Calculated properties

| compound | space group | case | expt. | theory | result |
|---|---|---|---|---|---|
| Cs₂CoSe₂ | Ibam | - | - | r²SCAN+rVV10 | magnetic moment per atom 0.00 μ_B/atom |
| CuPt-ordered Ga₀.₅Al₀.₅As | - | - | - | AMSET without the carriers' screening of phonons (r²SCAN's bands fitted to HSE06's, with spin-orbit coupling) | hole mobility at 600 K (AMSET) 84 cm2/V·s; peak thermoelectric power factor (PF) for holes calculated with AMSET at 600 K 31.0 μW/(cm K²); Seebeck coefficient calculated with AMSET at 600 K and a hole concentration of 10¹⁹ cm⁻³ 378 μV/K; maximum p-type thermoelectric figure of merit at 600 K (assumed κL) 0.97; hole mobility μh at 600 K along the second-highest-mobility axis (AMSET) 90 cm2/V·s; polar optical phonon scattering rate of holes in the pure crystal at 600 K 35.7 per ps |
| Ti4MoPd | P4/mmm | - | - | MACE-MPA-0 (machine-learned potential) | mean atomic volume 16.1 Å³/atom |
| TaPd | R-3m | - | - | EAM (force field) | mean atomic volume 16.7 Å³/atom |
| B2 CoGa | Pm-3m | (111) in-plane biaxial strain of +1.5% | - | OFR2 | density of states within about 0.2 eV of the Fermi energy 0.696 states/eV per atom; ⟨vF⟩ 2.537 10⁵ m/s; E(ε) − E(0) 5.031 meV/atom; average in-plane stress (tensile positive) 5.769 GPa |
| TaCoRuGa | F-43m | - | - | r2SCAN meta-GGA | C11 305 GPa; C12 193 GPa; C44 124 GPa |
| SrSn₅Te₆ | C2/m | - | - | r2SCAN meta-GGA | mean atomic volume 33.5 Å³/atom |
| Gd2Ge2O7 | P1 | - | - | r2SCAN meta-GGA | C11 197 GPa; C12 80.7 GPa; C13 64.4 GPa; C22 228 GPa; C23 88.1 GPa; C33 209 GPa |
| orthorhombic-I HfO2 | Pbca | - | volume 11.04 Å³/atom (diffraction) | the RPA on the volume (on r²SCAN's orbitals) | equilibrium volume V0 within the random phase approximation (RPA) 10.93 Å³/atom |
| Hf₂In₃ | Fdd2 | - | - | r2SCAN meta-GGA | ε1 at 633 nm 1.8; imaginary relative permittivity (2nk) at 633 nm 24 |
| TlIrO₃ | R-3 | - | - | r²SCAN+rVV10 | ΔHf -0.83 eV/atom |
| C | Fd-3m | N on C's site next to S on C's site | - | HSE06 hybrid DFT | trap level Et − Ev (2+/1+) 0.60 eV; trap depth Ec − Et (2+/1+) 4.71 eV |
| KHgF₃ (100)/ThS₂ (100) | - | - | - | r²SCAN+rVV10 with HSE06 band edges | valence band step from ThS₂ to KHgF₃ -1.22 eV; conduction band step from ThS₂ to KHgF₃ -0.71 eV |
| ordered Rb₁.₅Li₀.₅Se | Ibam | - | - | r²SCAN+rVV10 | theoretical energy band gap 2.18 eV |
| HgGaTeI3 | P1 | - | - | r²SCAN+rVV10 | magnetic moment per atom 0.00 μ_B/atom |
| Ni₃Al₁₅Ge₄ | Im-3m | - | - | r2SCAN meta-GGA | ρ_calc 3.94 g cm⁻³ |
| Pt3B | Imm2 | (011) surface, ending in Pt over B and, on the other side, ending in Pt over Pt and B | - | r2SCAN meta-GGA | averaged surface energy E_surf 1.46 J/m²; mean direction-averaged surface stress (tensile positive) 2.5 N/m |
| ordered Mg₀.₅Cd₀.₅Se | Cm | - | - | DFT-LDA | mean atomic volume 26.2 Å³/atom |
| TaFeGa | Imma | - | - | r2SCAN meta-GGA | shear modulus 120 GPa; E-modulus 297 GPa; Poisson coefficient 0.24; ρ_calc 12 g cm⁻³; bulk modulus 189 GPa; AU 0.06 |
| CaSnF₆ | P312 | - | - | DFT-LDA | total (electronic + ionic) dielectric constant 5.8 |
| film of InN (0001)A on YSF (0001) | - | - | - | r²SCAN+rVV10 | work of interfacial separation 1.27 J/m²; minimum interfacial distance 2.17 Å |
| CaZnF₄ (001)/SrO (100) | - | - | - | r²SCAN+rVV10 with HSE06 band edges | valence band step from SrO to CaZnF₄ -3.19 eV; conduction band step from SrO to CaZnF₄ -0.138 eV |
| Cs₃NaCd₄Te₆ | C2 | - | - | r²SCAN+rVV10 | theoretical energy band gap 1.73 eV |
| AsTe₂ | P2₁ | - | - | r²SCAN+rVV10 | ΔHf 0.04 eV/atom |
| dititanium carbide | Fd-3m | - | - | r²SCAN with spin-orbit coupling | E_inv (r2SCAN, negative for inverted bands) -0.70 eV |
| Sc₂GaGe | Amm2 | - | - | r2SCAN meta-GGA | compression modulus 92 GPa |
| strontium pyrosulfate | P-1 | - | - | r2SCAN meta-GGA | Pugh's ratio B/G 2.03; P-wave velocity VP 3.10 km/s; speed of sound (transverse waves) 1.69 km/s; average elastic wave velocity vm 1.88 km/s; characteristic Debye temperature Θ 210 K; κph,min 0.51 W/mK |
| LaRuGa | C2/m | - | - | r2SCAN meta-GGA | ΔHf -0.54 eV/atom |
| ScHfRh₄Si₂ | Amm2 | - | - | r2SCAN meta-GGA | 3d-projected electron count per Sc site in the occupied bands 1.8; scandium 3d band centre (filled states only, Fermi level at zero) -2.51 eV; 5d-projected electron count per Hf site in the occupied bands 2.9; hafnium 5d band centre (filled states only, Fermi level at zero) -3.08 eV; 4d-projected electron count per Rh site in the occupied bands 8.4; rhodium 4d band centre (filled states only, Fermi level at zero) -3.05 eV |
| LiUN₂ | I4₁/amd | evaluated at temperature T = 300 K | - | r2SCAN meta-GGA | lattice thermal conductivity along the a axis within a single 100 nm grain 5.5 W/mK; lattice thermal conductivity κL of an individual 100 nm crystallite along the b axis 5.5 W/mK; lattice thermal conductivity along the c axis within a single 100 nm grain 5.2 W/mK |
| ordered In₀.₂₅Al₀.₇₅Sb | P-43m | Sb-on-Al antisite defect, under the most favorable growth conditions for the defect | - | r²SCAN+rVV10 with HSE06 band edges | formation energy with the Fermi level at midgap 1.52 eV |
| ScMoC₂ | P6₃/mmc | - | - | DFT (PBEsol) | minimum optical phonon frequency ω_min at the Γ point (imaginary modes negative) 118.6 1/cm |